* Rh9 Si2 Sn3 Zr3 [P-62m]: r2SCAN meta-GGA principal EFG component V_zz at the Si site -2.11 ×10²¹ V/m², η_Q(Si) 0.00
* bixbyite In2O3 [Ia-3], N on O's site next to interstitial H: r2SCAN meta-GGA metastable E(3+/2+) - E_VBM 0.34 eV, metastable E(2+/1+) - E_VBM 0.23 eV, metastable E(1+/0) - E_VBM 0.27 eV
* Co2 Ge1 O3 [P-1], at a temperature of 300 K: r2SCAN+U median mean free path of heat carriers 35 nm, median group velocity of heat-carrying phonons 2.5 km/s, median τ_ph (heat carriers) 12 ps
* ML arsenene/Ir(110): r2SCAN+rVV10 (remark: the sheet didn't stay whole) ideal work of separation (unrelaxed) 3.005 J m⁻², sheet-to-surface distance 2.011 Å, contact work function 4.909 eV
* I6 O18 Rb2 Zr1 [R-3]: r2SCAN meta-GGA volume per atom 16.8 Å³/atom; vs experiment: volume = 16.42 Å³/atom (diffraction)
* Bi1 Sb3 Te6 [R3m], holes in the valence band: r2SCAN with spin–orbit coupling (remark: The undoped crystal's own electrons and holes change the coefficient by 10 μV/K or more up to 10¹⁹ per cm³ at 300 K, up to 10¹⁹ at 600 K and up to 10²⁰ at 900 K, and the second set's often at heavier doping and lower temperature too. Those values hang on the gap, and on giving electrons and holes the same relaxation time. r2SCAN usually makes a gap too narrow. HSE06 gives these bands a gap of 0.13 eV) Seebeck coefficient S at T = 300 K and doping concentration 1e+18 cm⁻³ 223 μV K⁻¹, Seebeck coefficient S at T = 300 K and doping concentration 1e+19 cm⁻³ 259 μV K⁻¹, Seebeck coefficient S at T = 300 K and doping concentration 1e+20 cm⁻³ 110 μV K⁻¹
* zinc-blende mercury(II) telluride, substitutional P on the Te site, 1 of 16 replaced: DFT (PBEsol) substitution energy 0.82 eV
* Ho5CoSb2 [Pnma]: r2SCAN+rVV10 (remark: metallic, and in good metals electrons carry most of the heat) K/G 1.71, P-wave velocity V_P 3.60 km/s, transverse sound velocity 2.06 km/s, average acoustic velocity 2.29 km/s, characteristic Debye temperature Θ 233 K, lower limit of lattice thermal conductivity 0.50 W/mK